DFT results

amorphous Sb34Ge17Se49 by r²SCAN+rVV10 (remark: a learned potential made the glass) => electronic dielectric constant ε_el 13.0, static dielectric constant (electronic + ionic) 26.0
La3Zn3Ge2SbO14 [P321] by DFT (r2SCAN) (remark: has imaginary modes; without LO-TO splitting) => ω_max(Γ) 782 cm⁻¹
MnAuO3 [P21/m] by hybrid DFT (HSE06) => maximum absolute local magnetic moment on Mn (atomic-sphere integration) 3.29 μB
Y2Pt3AuAl4 [P-4m2] by DFT (r2SCAN) => nearest-neighbour Pt–Al distance 2.42 angstrom, nearest-neighbour Au–Al distance 2.53 angstrom, nearest-neighbour Y–Pt distance 3.22 angstrom
C5H6N2OS [P21/c] by r²SCAN+rVV10 => bandgap pressure coefficient α_P -88.4 meV/GPa, computed hydrostatic deformation potential of the gap (dE_g/dlnV) 1.29 eV, computed dE_g^dir/d ln V 0.74 eV, bulk modulus (K) 14.6 GPa
15R-ZnS [R3m], Ho on Zn's site, site 3a at 0 0 0.4, in the growth that favours it most by r²SCAN with HSE06 band edges => ΔH_f (E_F = E_VBM + E_g/2) 1.07 eV
SrTa2O6 [P4/mmm], +2% isotropic strain within the (001) plane by PET-OMAD-S (machine-learned potential) => mean atomic volume 14 Å³ per atom [lab value: unstrained SrTa2O6 (Pnma): volume 13.12 Å³/atom (diffraction)]
monoclinic AgO by DFT (r2SCAN) => Ag 4d electron count per atom (filled states) 9.4, silver 4d band centre (filled states only, valence band top at zero) -3.57 eV, O 2p electron count per atom (filled states) 5.0, oxygen 2p band centre (filled states only, valence band top at zero) -3.59 eV
BaCu5Ga2 [Immm] by DFT (r2SCAN) => mean atomic volume 17 Å³ per atom
YRhZn4 [F-43m] by DFT (r2SCAN) => B/G 1.87, longitudinal sound velocity 5.02 km/s, transverse wave speed c_T 2.80 km/s, mean sound speed 3.12 km/s, Debye temperature (Θ_D) 373 K, κ_ph,min 0.95 W/(m·K)
LaMn2BSi2 [P4/mmm], Ga substituting for B, 1 in 4 by DFT (r2SCAN) (remark: doubtful: the cells may be in different spin or electronic states, so their differences needn't come from the stated change) => density of states N(E) averaged over approximately E_F ± 0.4 eV 0.392 states/eV per atom, DOS spin polarization near E_F -20.76 %, cell spin magnetic moment 21.85 μB, largest local magnetic moment (spin contribution) 3.013 μB
Sr4Bi2O [I4mm] by r²SCAN+rVV10 => m_e* (DOS) 0.30 m0, N_c at 300 K 4.2e+18 cm^-3, energy of the next conduction band above the lowest one 0.27 eV, hole effective mass 0.39 m0, hole DOS effective mass 0.84 m0, effective density of states at the valence band edge at 300 K 1.9e+19 cm^-3
ScFeGa5 [P4/mmm] by DFT (r2SCAN) => modulus of rigidity 55.4 GPa, tensile modulus 138 GPa, Poisson's ratio (μ) 0.25, density 6.58 g/cm^3, bulk modulus (K) 91.6 GPa, A_U 0.31
KFeZrSe3 [P21/m] by r²SCAN+rVV10 shifted to the HSE06 gap => RI (long-wavelength limit) 2.87, electronic part of the relative permittivity (ε_el) 8.23, real part of the complex refractive index at 589 nm 3.06, long-wavelength refractive-index anisotropy 0.620, birefringence at 589 nm 0.875, optical absorption edge at 1 μm⁻¹ (direct transitions only) 0.90 eV
TlBiHg2Br8 [P-1] by r²SCAN+rVV10 => nearest-neighbour Hg–Br distance 2.52 angstrom, nearest-neighbour Bi–Br distance 2.84 angstrom, nearest-neighbour Tl–Br distance 3.29 angstrom
Zr2TiPd4Sb4 [I-42m] by HSE06 with spin–orbit coupling => intrinsic conductivity normalised by the relaxation time τ at 600 K 0.0037 ×10¹⁸ per Ω m s, intrinsic conductivity normalised by the relaxation time τ at 900 K 0.093 ×10¹⁸ per Ω m s